{"compound": "AuSn", "space_group": "Cmcm", "method": "DFT-r2SCAN", "reflectance (450 nm) [%]": 67, "reflectance (550 nm) [%]": 78, "reflectance (633 nm) [%]": 84, "reflectance (650 nm) [%]": 85}
{"compound": "orthorhombic Sr4Ga3Si (strontium gallium silicide)", "space_group": "Pmm2, No. 25", "method": "DFT-r2SCAN", "volume [Å³/atom]": 30.3}
{"compound": "rhombohedral RbK2LaI6 (rubidium potassium lanthanum iodide)", "space_group": "R3, No. 146", "method": "r²SCAN+rVV10", "electrons per atom (filled shells, Rb 4p)": 6.0, "band centre from the valence band top (filled shells, Rb 4p) [eV]": -9.51, "electrons per atom (filled shells, K 3p)": 6.0, "band centre from the valence band top (filled shells, K 3p) [eV]": -12.36, "electrons per atom (filled shells, La 5d)": 1.7, "electrons per atom (filled shells, La 4f)": 0.2}
{"compound": "tetragonal Ba-Co-Sn compound BaCoSn", "space_group": "P4/nmm, No. 129", "method": "r²SCAN+rVV10", "plasma frequency [eV]": 2.36, "rms Fermi velocity [×10⁵ m/s]": 2.97, "resistivity times mean free path [×10⁻¹⁶ Ω m²]": 27.9, "lowest plasma frequency [eV]": 1.11, "highest plasma frequency [eV]": 2.79, "resistivity times mean free path along best axis [×10⁻¹⁶ Ω m²]": 20.3}
{"compound": "monoclinic mercury diiodate", "space_group": "P2_1, No. 4", "method": "r²SCAN+rVV10 and r²SCAN", "remark": "signs depend on the cell's orientation", "piezoelectric stress coefficient (e34) [C/m²]": 0.22, "piezoelectric stress coefficient (e36) [C/m²]": -0.19}
{"compound": "tetragonal Ba2Ag6As5 (barium silver arsenide)", "space_group": "I4/mmm, No. 139", "system": "(105) facet", "method": "DFT-r2SCAN", "surface energy [J/m2]": 0.57}
{"compound": "monoclinic Ba2Sr3Si4 (barium strontium silicide)", "space_group": "P2_1/c, No. 14", "method": "DFT-r2SCAN", "field gradient Vzz (Ba) [×10²¹ V/m²]": 11.2, "field gradient's asymmetry (Ba)": 0.77, "quadrupole coupling size (Ba) [MHz]": 63.8, "highest NQR line (Ba) [MHz]": 34.9}
{"compound": "tetragonal BaSr3Bi2O (barium strontium bismuth oxide)", "space_group": "I4mm, No. 107", "method": "HSE06 + SOC", "undoped Seebeck coefficient with scattering by density of states (600 K) [μV/K]": -188, "undoped Seebeck coefficient with scattering by density of states (900 K) [μV/K]": -120}
{"compound": "triclinic hafnium titanate", "space_group": "P-1, No. 2", "method": "DFT-r2SCAN", "formation energy [eV/atom]": -3.55, "lab value": "HfTiO4 (orthorhombic alpha-PbO2 type, disordered, Pbcn): formation enthalpy -3.513 eV/atom (powder, 298 K, oxide-melt solution calorimetry with tabulated oxide enthalpies)"}
{"compound": "tetragonal SmCrCoSi2 (samarium chromium cobalt silicide)", "space_group": "P4/nmm, No. 129", "system": "double counting: fixed, bands: pbesol, kelvin: 600", "method": "PBEsol+DMFT at 600 K with a fixed double counting", "remark": "4f levels left out", "magnetic ions' share of the states at the poorer edge of the gap by DMFT, taken as 0 if there is no gap or a wide band sets it [%]": 0.00}
{"compound": "triclinic K2PuCl6 (potassium plutonium chloride)", "space_group": "P-1, No. 2", "method": "DFT-HSE06", "calculated least direct gap [eV]": 3.02}
{"compound": "fluorite-type gold dialuminide", "method": "DFT-r2SCAN", "density [g/cm³]": 7.68, "energy above competing phases [meV/atom]": -183, "cohesive energy [eV/atom]": 4.02, "states at Fermi level [per eV per atom]": 0.29, "lab value": "density 7.71 g/cm³ (fcc, X-ray density from lattice constant)"}
{"compound": "orthorhombic HfZr3N4 (hafnium zirconium nitride)", "space_group": "Pmmm, No. 47", "method": "HSE12s", "calculated band gap [eV]": 0.00}
{"compound": "hexagonal Ca2AgCuAs2 (calcium silver copper arsenide)", "space_group": "P-6m2, No. 187", "method": "MS1", "volume [Å³/atom]": 21.5}
{"compound": "rhombohedral Ti7V6N13 (titanium vanadium nitride)", "space_group": "R-3, No. 148", "method": "DFT-r2SCAN", "largest atomic moment [μB]": 1.41, "magnetisation [T]": 0.00, "size of the spin polarisation at Fermi level [%]": 0.00, "lead of parallel spins over the best other order [meV per magnetic atom]": -134}
{"compound": "tetragonal Sr-Ag-Pt-Sn compound SrAgPt2Sn", "space_group": "I-4m2, No. 119", "method": "GAM", "density of states within about 0.2 eV of the Fermi level [states/eV per atom]": 0.445}
{"compound": "orthorhombic SrMg14CoO16 (strontium magnesium cobalt oxide)", "space_group": "Pmmm, No. 47", "method": "r²SCAN+U", "magnetic moment [μB/atom]": 0.00}
{"compound": "orthorhombic ruthenium tetracarbonyl", "space_group": "Ibam, No. 72", "method": "DFT-r2SCAN", "electronic permittivity by r2SCAN": 3.57}
{"compound": "tetragonal Nb-Al-Sn compound Nb14AlSn", "space_group": "P4/mmm, No. 123", "method": "DFT-r2SCAN", "elastic constant (C11) [GPa]": 225, "elastic constant (C12) [GPa]": 149, "elastic constant (C13) [GPa]": 130, "elastic constant (C33) [GPa]": 242, "elastic constant (C44) [GPa]": 29.3, "elastic constant (C66) [GPa]": 52.2}
{"compound": "β-Si3N4", "space_group": "P63/m", "system": "Al on Si's site next to C on Si's site", "method": "PBE0", "transition level above valence band (0/-1) [eV]": 1.74, "transition level above valence band (-1/-2) [eV]": 4.99, "transition level above valence band (-2/-3) [eV]": 5.07}
{"compound": "trigonal Ti2SnPtS8 (titanium tin platinum sulfide)", "space_group": "P3m1, No. 156", "system": "-2.4% (0001) biaxial strain", "method": "DFT (LDA)", "calculated band gap [eV]": 0.00}
{"compound": "CuMoO4", "space_group": "Cmcm", "method": "DFT-HSE06", "largest spin moment on one atom [μB]": 0.768}
{"compound": "orthorhombic Ti3H2 (titanium hydride)", "space_group": "Immm, No. 71", "method": "DFT-r2SCAN", "remark": "the crystal is unstable", "energy to give off H2 [eV per molecule]": 1.40}
{"compound": "triclinic Sr2BiV3O11 (strontium bismuth vanadium oxide)", "space_group": "P-1, No. 2", "system": "H(i)", "method": "r²SCAN with HSE06 band edges", "zero phonon line (hole capture at charge 0) [eV]": 2.81, "relaxation energy (hole capture at charge 0) [eV]": 1.09, "mean phonon energy (hole capture at charge 0) [meV]": 83, "lower bound on the Huang Rhys factor (hole capture at charge 0)": 13.1, "classical barrier to nonradiative capture (hole capture at charge 0) [eV]": 0.68, "emission peak if radiative (hole capture at charge 0) [eV]": 1.72}
{"compound": "hexagonal Ba2TlPCl2", "space_group": "P-6m2, No. 187", "system": "ε_[1-100] = -0.75%, uniaxial", "method": "rev-vdW-DF2", "remark": "without LO-TO splitting", "highest zone-center phonon [cm-1]": 246}
{"compound": "hexagonal Zr-Rh-Au-Zn compound Zr3Rh2AuZn3", "space_group": "P-62m, No. 189", "method": "DFT-r2SCAN", "interband ε2 (0.5 eV)": 110, "interband ε2 (0.75 eV)": 56, "interband ε2 (1 eV)": 37, "interband ε2 (1.25 eV)": 20, "interband ε2 (1.5 eV)": 19, "interband ε2 (2 eV)": 26}
{"compound": "amorphous Si89Zr11 oxide", "method": "r²SCAN+rVV10", "remark": "a learned potential made the glass; the cells have voids", "harmonic heat capacity (500 K) [J/(g K)]": 0.883, "harmonic heat capacity (600 K) [J/(g K)]": 0.940}
{"compound": "Pd15P2", "space_group": "R-3", "system": "(10-11) surface", "method": "r²SCAN+rVV10", "surface energy [J/m2]": 1.89}
{"compound": "half-Heusler VRuSb", "method": "DFT-r2SCAN", "calculated least direct gap with spin-orbit coupling [eV]": 1.17}
{"compound": "rhombohedral Sr3ScCrO6 (strontium scandium chromium oxide)", "space_group": "R-3c, No. 167", "method": "r²SCAN+U", "highest mode slope [cm-1/GPa]": 4.5, "highest mode Gruneisen parameter": 0.88, "least Gruneisen parameter of modes from 50 cm-1": 0.47, "bulk modulus [GPa]": 122}
{"compound": "tetragonal CaRh2Si2 (calcium rhodium silicide)", "space_group": "I4/mmm, No. 139", "method": "DFT-r2SCAN", "field gradient Vzz (Ca) [×10²¹ V/m²]": -2.00, "field gradient's asymmetry (Ca)": 0.00, "quadrupole coupling size (Ca) [MHz]": 1.98, "highest NQR line (Ca) [MHz]": 0.424, "field gradient Vzz (Rh) [×10²¹ V/m²]": -0.04, "field gradient Vzz (Si) [×10²¹ V/m²]": 1.05}
{"compound": "trigonal RbSrHoBr6 (rubidium strontium holmium bromide)", "space_group": "P-31c, No. 163", "method": "r²SCAN+rVV10", "electron effective mass [m_e]": 5.10}